When LiCuO2 in C2/m is calculated with DFT-r2SCAN, the ratio of bulk modulus to shear modulus is 1.88, the longitudinal sound velocity is 5.86 km s⁻¹, the shear-wave speed cs is 3.27 km s⁻¹, the vm is 3.64 km s⁻¹, the Debye characteristic temperature is 516 K and the κ_min is 1.6 W m⁻¹ K⁻¹.

We ran DFT-HSE06 on Cs2PdCl6 in No. 225 and found that its calculated minimum direct band gap is 2.50 eV and its calculated electronic band gap Eg with SOC included is 2.46 eV.

We ran DFT-HSE06 on the Y_Ca defect in CaBi2O6 in No. 162 (1 out of 6) and found that its calculated largest energy gap near the Fermi level is 2.568 eV and its calculated gap between the highest occupied and lowest unoccupied levels is 0.000 eV.

We ran r²SCAN with HSE06 band edges on the V_O defect in AgMnO4 in No. 14 (4e (0.2, 0.65, 0.09), μi from equilibrium with the host's decomposition phases) (remark: further charges may be stable) and found that its E_form (EF at midgap) is 1.25 eV.

When ScAlN2 in Cm is calculated with B3LYP, the calculated band gap Eg is 2.15 eV.

When Cu3O4 in No. 141 is calculated with r²SCAN+U, the magnetization M is 0.43 μB per atom.

We ran r²SCAN+D4 on NaZnTeH in R-3m (remark: without LO-TO splitting) and found that its highest Γ-point phonon frequency is 1692 cm-1.

When TaReMoP3 in No. 8 is calculated with SCAN (remark: doubtful: it includes the strain energy of another functional's geometry), the ΔEf is -0.56 eV/atom.

When ordered In0.2Al0.8N in No. 166 is calculated with DFT-PBEsol, the lowest ω_opt(Γ) (< 0 if imaginary) is 118.1 cm-1, the one-third of the trace of the high-frequency dielectric tensor is 5.992, the κl,avg (300 K) is 17.22 W m⁻¹ K⁻¹, the in-plane (⊥ c) lattice thermal conductivity at 300 K is 20.30 W m⁻¹ K⁻¹, the κL along the c axis at 300 K is 11.08 W m⁻¹ K⁻¹ and the isotopically pure lattice thermal conductivity κ_pure at 300 K, averaged over x, y and z is 17.24 W m⁻¹ K⁻¹. In the lab, In0.2Al0.8N (alloy, P63mc) shows an electronic permittivity of 4.57 (film, in the basal plane, 300 K, spectroscopic ellipsometry).

We ran r²SCAN with HSE06 band edges on the Se_Ga defect in chalcopyrite CuGaSe2 (at the defect's most favorable μ limit) and found that its E_form (EF at midgap) is 1.59 eV.

When LaCoHf2N4 in No. 63 is calculated with DFT-r2SCAN, the avg. Bader charge (La) is 1.79 e, the avg. Bader charge (Co) is 0.68 e, the avg. Bader charge (Hf) is 2.30 e and the avg. Bader charge (N) is -1.77 e.

We ran r²SCAN+rVV10 on ScTeCl in No. 59 and found that its effective hole mass for density of states calculations is 0.81 m_0, its effective DOS Nv (T = 300 K) is 1.8e+19 cm^-3 and its energy separation between the two highest valence bands is 1.02 eV.

When Y4FeGa12 in No. 229 is calculated with DFT-r2SCAN, the d(log moment)/d(log volume) is 1.16 and the bulk modulus is 82.4 GPa.

We ran B3LYP on B1 BaTe and found that its calculated band gap Eg is 2.91 eV.

When Hf2RuPdSb2 in No. 122 is calculated with DFT-r2SCAN (remark: without LO-TO splitting), the highest Γ-point phonon frequency is 217 cm-1.

When Tl2BeGeTe4 in I-42m is calculated with r²SCAN+rVV10, the conduction-band effective mass parallel to the ab plane is 0.43 m_0 and the me*[001] is 0.99 m_0.

When C10H7BrN2O2 in No. 2 is calculated with r²SCAN+rVV10 shifted to the HSE06 gap, the n(0) is 2.07, the high-frequency dielectric constant ε∞ is 4.27, the refractive index at 589 nm is 2.53, the birefringence Δn at long wavelengths is 1.124, the optical birefringence at 589 nm is 2.061 and the threshold energy for direct absorption of 1 per micrometer is 2.34 eV.

We ran r²SCAN+rVV10 on AgTi2Te4 in No. 10 and found that its NN Ti–Te separation is 2.76 Å and its NN Ag–Te separation is 2.90 Å.

When Tm6Co30P19 in No. 174 is calculated with DFT-r2SCAN, the non-4f contribution to the total magnetic moment is 8.81 μB per formula unit, the magnetization μ₀M without 4f moments is 0.16 T and the degree of spin polarisation at the Fermi energy in per cent (4f moments omitted) is 25.

We ran DFT-r2SCAN on B2 ZrZn and found that its Drude plasma frequency is 1.9 eV, its ⟨v_F²⟩^(1/2) is 0.42 ×10⁶ m/s, its density of states at the Fermi level for both spins is 0.14 per eV per atom, its electron–phonon coupling constant λ is 0.08, its electron-phonon coupling parameter for transport is 0.09 and its λtr-weighted median phonon energy is 13 meV.

When Sr2ZnP2 in No. 36 is calculated with r²SCAN and r²SCAN+rVV10 (remark: signs depend on the cell's orientation), the lattice-mediated part of the Pockels coefficient r13 is 0.85 pm/V, the lattice-mediated part of the Pockels coefficient r23 is 1.26 pm/V, the lattice-mediated part of the Pockels coefficient r42 is -0.19 pm/V, the lattice-mediated part of the Pockels coefficient r33 is -1.12 pm/V and the lattice-mediated part of the Pockels coefficient r51 is 0.09 pm/V.

When Se2S in No. 4 is calculated with r²SCAN+rVV10, the effective hole mass along the ab-plane normal is 0.98 m_0, the b-axis hole effective mass is 1.1 m_0 and the a-axis hole effective mass is 1.3 m_0.

We ran DFT-r2SCAN on NaAgO in No. 139 (remark: without LO-TO splitting) and found that its highest Γ-point phonon frequency is 513 cm-1.

We ran r²SCAN+rVV10 shifted to the HSE06 gap on Sr4SbBr5 in Immm and found that its n (E ∥ a, λ = 589 nm) is 2.62, its refractive index nb at 589 nm is 2.13 and its refractive index along the c axis at 589 nm is 2.15.

When Zr3RuCu in No. 63 is calculated with DFT-r2SCAN, the Drude plasma energy ħΩ_p is 2.91 eV, the root-mean-square Fermi velocity is 2.68 ×10⁵ m/s, the bulk resistivity × electron mean free path is 17.2 ×10⁻¹⁶ Ω m², the minimum plasma frequency is 2.60 eV, the ωp,max is 3.41 eV and the product of resistivity and electron mean free path along the most favourable axis is 12.8 ×10⁻¹⁶ Ω m².

When a-FeCoNbP (atomic ratio Fe:Co:Nb:P = 67:18:8:7) is calculated with DFT-r2SCAN (remark: a learned potential made the glass), the vibrational specific heat (harmonic, T = 100 K) is 0.234 J/g·K, the vibrational specific heat (harmonic, T = 150 K) is 0.316 J/g·K, the vibrational specific heat (harmonic, T = 200 K) is 0.358 J/g·K, the vibrational specific heat (harmonic, T = 250 K) is 0.382 J/g·K, the vibrational specific heat (harmonic, T = 300 K) is 0.396 J/g·K and the vibrational specific heat (harmonic, T = 400 K) is 0.411 J/g·K.

When MgZr2In in No. 139 is calculated with DFT-r2SCAN, the electronic density of states at the Fermi level N(EF) is 0.72 per eV per atom.

We ran HSE06 + SOC on free carriers (electrons) in BaSr3Ti4O12 in No. 107 and found that its maximum power factor divided by relaxation time at 300 K is 11 ×10¹⁰ W/(m K² s), its maximum power factor divided by relaxation time at 600 K is 39 ×10¹⁰ W/(m K² s) and its maximum power factor divided by relaxation time at 900 K is 73 ×10¹⁰ W/(m K² s).

We ran r²SCAN+U on Ba2Cu3O4F2 in I4/mmm and found that its principal component of the electric field gradient at the barium site is 4.64 ×10²¹ V/m², its Ba quadrupolar asymmetry parameter ηQ is 0.00, its magnitude of e²qQ/h at the Ba site is 26.5 MHz, its frequency of the uppermost Ba NQR line is 13.2 MHz, its principal component of the electric field gradient at the oxygen site is 6.71 ×10²¹ V/m² and its O quadrupolar asymmetry parameter ηQ is 0.86.

We ran TM on FeIn in No. 191 (FM configuration) and found that its density of states N(E) averaged over approximately EF ± 0.2 eV is 0.501 states/eV per atom, its spin polarization around the Fermi energy is -29.08 % and its maximum local spin moment is 2.138 Bohr magnetons.

When a-Si0.7Hf0.3O2 on top of 4H-SiC is calculated with dielectric-dependent PBE0 (remark: a learned potential made the glass), the calculated electronic band gap of the insulating layer is 8.446 eV.

When ordered Mg0.6Zn0.4O in No. 12 is calculated with DFT-PBEsol, the lowest ω_opt(Γ) (< 0 if imaginary) is 134.3 cm-1, the κl,avg (300 K) is 9.964 W m⁻¹ K⁻¹ and the isotopically pure lattice thermal conductivity κ_pure at 300 K, averaged over x, y and z is 10.12 W m⁻¹ K⁻¹.